DFT results

## rutile TiO2 (space group P42/mnm)
r2SCAN+U, harmonic results
E_ZPE (r²SCAN+U): 70.9 meV atom⁻¹
S_vib (298 K, r2SCAN+U): 51.3 J/(mol K)
experiment: standard entropy = 50.1 J/(mol K) (polycrystal, 298.15 K, relaxation calorimetry)